Simulation summary

compound	symmetry	system	experimental value	theory	result
Sr2MgPt4Si3	P-4m2	-	-	DFT-r2SCAN	formation energy from the elements -0.96 eV atom⁻¹
uranium palladium carbide U₂PdC₂	No. 139	-	-	DFT-HSE06	magnetic moment per atom 0.77 μB per atom
C12H8CdCl2N2	C2/c	-	-	r2SCAN+rVV10	V_zz at the N nucleus -7.48 ×10²¹ V/m²; nitrogen electric field gradient (EFG) asymmetry parameter 0.13; N quadrupolar coupling constant C_Q (absolute value) 3.70 MHz; highest N NQR frequency 2.90 MHz; V_zz at the Cd nucleus 8.45 ×10²¹ V/m²; cadmium electric field gradient (EFG) asymmetry parameter 0.20
half-Heusler CoVGe	-	-	-	DFT-HSE06	optical permittivity ε_opt 22.5; refr. index 4.74; refractive index anisotropy (Δn) 0.000; reflectance in the transparent region below the gap 0.425; electronic dipole polarizability 8.57 Å³ per formula unit
C₉H₁₀N₄O₂	No. 2	-	-	r2SCAN+rVV10	VB1–VB2 splitting 0.02 eV
Ta₄ThLa₁₈PoO₄₂	No. 8	NSP calculation	-	r2SCANh	formation energy from the elements -3.53 eV atom⁻¹
barium lanthanum oxide Ba₄LaO₅	No. 79	-	-	DFT-r2SCAN	magnetic moment per atom 0.00 μB per atom
InSiS3	P-31m	+1% uniaxial strain along [1-100]	-	DD-r2SCANH	calculated E_g 2.59 eV
MgZn2O3	P3m1	at 20 GPa	MgZn2O3 (alloy, P63mc): band gap = 3.99 eV (film, optical transmission)	PBE0	calculated E_g^dir 3.978 eV
scandium cobalt antimonide ScCo₄Sb₂	No. 136	-	-	DFT-r2SCAN	abs(m_spin) on Co (SOC) 1.65 μ_B; total spin magnetization with SOC 6.20 μB per formula unit
La-Pt-Cu compound La₃Pt₈Cu	No. 160	-	-	DFT-r2SCAN	reflectivity at 450 nm 51 %; reflectivity at 550 nm 54 %; reflectivity at 633 nm 51 %; reflectivity at 650 nm 51 %
Sr-Ag-Ga compound SrAg₃Ga	No. 107	-	-	DFT-r2SCAN	resistivity × MFP, worst axis 15.1 ×10⁻¹⁶ Ω m²
ordered Hf₀.₅Zr₀.₅O₂	No. 7	yttrium-on-zirconium substitution neighboring an aluminum-on-zirconium substitution, long-range-ordered alloy	-	DFT-r2SCAN	association energy for Al_Zr⁰ + Y_Zr⁰ → (Al_Zr-Y_Zr)⁰ (positive if bound) 0.76 eV; association energy for Al_Zr⁻ + Y_Zr⁻ → (Al_Zr-Y_Zr)²⁻ (positive if bound) -0.03 eV
barium bismuth sulfide Ba₂BiS₃	No. 71	-	-	r2SCAN+rVV10	formation energy from the elements -1.71 eV atom⁻¹
TaOF₃	No. 63	-	-	r2SCAN+rVV10	modulus of rigidity (G) 55.1 GPa; E 134 GPa; Poisson coefficient 0.21; crystallographic density D_x 6.60 g/cc; incompressibility K 43.3 GPa; universal elastic anisotropy index 6.5
Zr-Nb-Au compound Zr₂NbAu	No. 123	-	-	DFT-r2SCAN	V_zz at the Zr nucleus 4.05 ×10²¹ V/m²; zirconium electric field gradient (EFG) asymmetry parameter 0.00; Zr quadrupolar coupling constant C_Q (absolute value) 17.3 MHz; highest Zr NQR frequency 5.18 MHz; V_zz at the Nb nucleus 9.78 ×10²¹ V/m²; niobium electric field gradient (EFG) asymmetry parameter 0.00
GaB₄As₄Sb	No. 82	-	-	PET-OMAD-S (machine-learned potential)	C44 96.65 GPa; frequency of the highest optical mode at Γ in the computed cell 645.5 cm⁻¹; Voigt-Reuss-Hill Poisson ratio ν_VRH 0.207; empirically estimated Vickers hardness 12.19 GPa; v_L (polycrystal) 6.261 km s⁻¹; polycrystalline shear wave velocity 3.807 km s⁻¹
ordered CdSe₀.₅S₀.₅	No. 156	-	-	r2SCAN+rVV10	E_hull 7 meV atom⁻¹; E_coh 2.86 eV atom⁻¹; crystallographic density D_x 5.23 g/cc
C₁₂H₁₁N₃O₅	No. 4	-	-	r2SCAN+rVV10	formation energy from the elements -0.28 eV atom⁻¹
ordered Mg₀.₅Cd₀.₅Te	No. 122	-	-	r2SCAN+rVV10	m_h (∥ ab) 0.77 m0; hole effective mass along the c axis 0.78 m0
LaRhSn2	P21/m	-	-	DFT-r2SCAN	lattice constant a 4.466 Å; lattice parameter b 7.398 Å; cell length c 6.183 Å; crystallographic density D_x 8.357 g/cc; ⟨d_NN⟩ 2.828 Å; average nearest-neighbor distance around La (CN = 13) 3.469 Å
rubidium magnesium molybdenum chloride RbMgMoCl₆	No. 149	-	-	r2SCAN+U+rVV10	V_zz at the Cl nucleus 9.28 ×10²¹ V/m²; chlorine electric field gradient (EFG) asymmetry parameter 0.85; Cl quadrupolar coupling constant C_Q (absolute value) 18.3 MHz; highest Cl NQR frequency 10.2 MHz
Nb-Cr compound Nb₅Cr	No. 65	biaxial ε_∥ = -2.4%, (010) plane	-	DFT-PBEsol	lowest zone-center optical phonon frequency (negative if imaginary) 120.2 cm⁻¹
sodium scandium iron oxide Na₂ScFeO₄	No. 10	-	-	optB88-vdW	largest local magnetic moment (spin contribution) 3.908 μ_B